DFT results

magnesium silicide (Mg2Si) [Fm-3m]; HSE06@PBE; calculated minimum vertical band gap: 2.560 eV; vs observed: smallest direct gap 2.17 eV (roughly, at 77 K, by reflectivity)
LaWOs3B4 [Pc]; GGA-PBE; theoretical density: 12.99 g/cm³; E_hull (compound itself excluded from the hull): 54 meV/atom; cohesive energy E_c: 7.33 eV atom⁻¹; DOS at E_F: 0.40 per eV per atom
Hf2GeTe2 [R-3m]; r2SCAN meta-GGA; phonon-limited resistivity at 300 K along the most conductive direction (r2SCAN): 17.71 uOhm cm; resistivity ratio of the least conductive to the most conductive direction at the r2SCAN level: 3.61; Ziman resistivity ρ_e-ph at T = 77 K (r²SCAN): 3.98 uOhm cm; temperature coefficient of the phonon-limited resistivity at 300 K in r2SCAN: 0.36 % per K; Drude momentum relaxation time at T = 300 K calculated with r²SCAN: 16.3 fs; ħω_p (r²SCAN): 3.59 eV
wurtzite BP [P63mc]; GW (G0W0 from LDA); calculated band-gap energy: 1.8 eV; vs observed: BP (F-43m): band gap 2.0 eV (300 K)
ordered SrPbBr0.5Cl3.5 [Pm]; r²SCAN+rVV10; theoretical density: 4.82 g/cm³; E_hull (compound itself excluded from the hull): 19 meV/atom; cohesive energy E_c: 3.86 eV atom⁻¹
ordered Sc0.75Al0.25N [Cmmm], +2% [001] uniaxial strain; HSE06 hybrid DFT; calculated band-gap energy: 1.2 eV
HfZr2NbN4 [I-4m2]; SevenNet-l3i5 (machine-learned potential); lowest q = 0 optical phonon frequency ν_opt (minus sign if imaginary): 106.7 cm^-1
TiSiO4 [Pmc21]; GGA-PBE; static relative permittivity: 5; vs observed: Ti0.5Si0.5O2 (alloy): static permittivity 23 (sol-gel film calcined at 600 C, 0.5 kHz to 13 MHz, approximate)